First-principles data

We ran r2SCAN+U on trigonal SrCrAsO6 in No. 149 (at 300 K) and found that its phonon frequency below which 50% of the heat is carried is 65 cm-1 and its phonon frequency below which 90% of the heat is carried is 187 cm-1.
We ran DFT-r2SCAN on a (010) slab of orthorhombic SrMg2MnN4 in No. 31 (Mg2N2 termination above N) and found that its work function Φ is 2.75 eV.
When a pair of Mo_Sn and Sn_Mo antisite defects in tetragonal SnMoO4 in No. 109 (charge: 0) is calculated with DFT-r2SCAN, the defect formation energy E_form of a closely spaced antisite pair is -0.03 eV.
When tetragonal Mg7In in No. 139 is calculated with DFT-r2SCAN, the width of the hyperbolic frequency range is 0.00 eV and the average interband ε₂ between 800 and 2500 nm is 67.
We ran DFT-r2SCAN on Sc8As3PTe4 in R-3m and found that its ΔH_f is -1.53 eV atom⁻¹.
We ran DFT-r2SCAN on La6Si2ON in Fm-3m and found that its lanthanum 5d density of states at the Fermi energy per eV per lanthanum atom is 0.86, its lanthanum 4f density of states at the Fermi energy per eV per lanthanum atom is 0.16, its silicon 3p density of states at the Fermi energy per eV per silicon atom is 0.28, its oxygen 2p density of states at the Fermi energy per eV per oxygen atom is 0.043 and its nitrogen 2p density of states at the Fermi energy per eV per nitrogen atom is 0.058.
When an interstitial H atom in triclinic calcium magnesium diphosphate (CaMgP2O7) in No. 2 is calculated with DD-RSH-CAM, the (1+/1-) level relative to the valence band maximum is 6.25 eV and the (1+/1-) level's depth below the conduction band minimum is 3.48 eV.
We ran DFT-r2SCAN on Ir7Al in Fm-3m and found that its bulk modulus B_0 is 344 GPa.
When HfSnS2 in R-3m is calculated with DFT-r2SCAN, the hafnium 5d density of states at the Fermi energy per eV per hafnium atom is 0.90, the tin 5s density of states at the Fermi energy per eV per tin atom is 0.069, the tin 5p density of states at the Fermi energy per eV per tin atom is 0.56 and the sulfur 3p density of states at the Fermi energy per eV per sulfur atom is 0.10.
We ran DFT-r2SCAN on PtCuAl3 in P21/m and found that its average partial charge on platinum by Bader partitioning is -3.99 e, its average partial charge on copper by Bader partitioning is -1.13 e and its average partial charge on aluminum by Bader partitioning is 1.70 e.
When NaAlS2 in I-42d is calculated with PET-OMAD-S (machine-learned potential), the softest optical mode frequency at q = 0 (negative if unstable) is 91.94 cm-1.
When O-site F in tetragonal yttrium orthoniobate in No. 88 is calculated with r2SCAN with HSE06 band edges, the (1+/0) level relative to the valence band maximum is 4.12 eV.
We ran DFT-r2SCAN on hexagonal Ce3MnGaS7 in No. 173 (at 600 K) and found that its frequency at which the normalised accumulated lattice thermal conductivity for 100 nm crystallites reaches 50% is 37 cm-1 and its frequency at which the normalised accumulated lattice thermal conductivity for 100 nm crystallites reaches 90% is 99 cm-1.
We ran HSE06 + SOC on mobile holes (h⁺) in cubic Zn8Se7S in No. 216 and found that its thermoelectric power at 600 K and a carrier density of 1e+18 cm⁻³ is 600 μV K⁻¹, its thermoelectric power at 600 K and a carrier density of 1e+19 cm⁻³ is 403 μV K⁻¹, its thermoelectric power at 600 K and a carrier density of 1e+20 cm⁻³ is 217 μV K⁻¹ and its thermoelectric power at 600 K and a carrier density of 1e+21 cm⁻³ is 86 μV K⁻¹.
We ran DFT-r2SCAN on orthorhombic RbLiAmO3 in No. 63 and found that its electronic DOS at the Fermi energy is 0.27 per eV per atom.
We ran DFT (LDA) on tetragonal Pd2AlGa in No. 123 and found that its ΔH_f is -0.75 eV atom⁻¹.
When CeCoC2 in Cc is calculated with DFT-r2SCAN, the ρ × λ (worst axis) is 64.6 ×10⁻¹⁶ Ω m².
We ran DFT-HSE06 on orthorhombic CuMgRhO4 in No. 74 and found that its calculated band-gap energy is 0.22 eV.
When tetragonal La2YbS4 in No. 122 is calculated with DFT-r2SCAN, the distance between the nearest ytterbium and sulfur atoms is 2.85 Å and the distance between the nearest lanthanum and sulfur atoms is 2.89 Å.
When cubic La3Ag3Bi4 in No. 220 is calculated with DFT-HSE06, the calculated band-gap energy is 0.76 eV.
When CuNi2Te4 in Fd-3m is calculated with DFT-r2SCAN, the unscreened Drude plasma frequency ħω_p is 3.52 eV, the energy of the lowest plasmon mode is 17.46 eV, the LSPR quality factor −ε′/ε″ (λ = 633 nm) is 0.11, the total solar absorptance of an opaque surface is 40 %, the visible transmittance T_vis at a film thickness of 10 nm is 33 % and the average interband ε₂ between 800 and 2500 nm is 36.
We ran DFT-r2SCAN on Pa(SO4)2I in P-3m1 and found that its electron band mass is 4.90 m_0.
When hexagonal Zr2Fe3Ru in No. 194 is calculated with DFT-r2SCAN, the electronic DOS at the Fermi energy is 0.58 per eV per atom.
When orthorhombic CdAs in No. 61 is calculated with DFT-HSE06, the calculated band-gap energy is 0.65 eV.
We ran DFT-r2SCAN on orthorhombic Al5N3PAs in No. 44 (-1% biaxial strain in the (010) plane) and found that its V/N is 13.9 A^3/atom.
We ran DFT-r2SCAN on tetragonal ErFe2Si2 in No. 139 (+2% biaxial strain in the (001) plane, other dimensions held) (remark: doubtful) and found that its density of electronic states g(E) within roughly 0.2 eV on either side of the Fermi level is 0.913 states/eV per atom, its E(ε) − E(0) is 10.38 meV atom⁻¹ and its mean in-plane stress σ_∥ (positive = tensile) is 6.216 GPa.
When the 119Sn Mössbauer spectrum of UCoSn in P-62m is calculated with DFT-r2SCAN, the Sn isomer shift relative to CaSnO3 or SnO2 is 1.68 mm/s, the quadrupole splitting ΔE_Q of Sn is -0.67 mm/s, the EFG tensor eigenvalue V_zz for Sn is 7.10 ×10²¹ V/m² and the η of the EFG at Sn is 0.95.
We ran HSEsol on cubic TiPo3O8 in No. 206 (remark: without LO-TO splitting) and found that its ω_max(Γ) is 799 cm-1.
Experimentally, RbI (Fm-3m) has an optical gap of 5.7 eV (lowest absorption peak). When rock-salt RbI in Fm-3m is calculated with DFT-HSE06, the calculated band-gap energy is 4.84 eV.
We ran r2SCAN+rVV10 on monoclinic Ti5Te6Se2 in No. 12 and found that its electronic DOS at the Fermi energy is 0.37 per eV per atom.
When vacancy-ordered double perovskite cesium hexaiodostannate(IV) (ion: I, by: vacancy, directions: 1) is calculated with r2SCAN+rVV10 (on a learned potential's structures, which DFT didn't relax again where its forces were small, with any size correction from that potential's own relaxations) (remark: here with no correction for the supercell's size), the V_I hopping barrier E_mig for the easiest percolating pathway is 0.53 eV.
When the (001) surface of Sc5Ge2Te2 in Cmce (ending in 2 Sc over Ge) is calculated with DFT-r2SCAN, the site-projected magnetic moment of the outermost Sc atoms is 0.13 Bohr magnetons.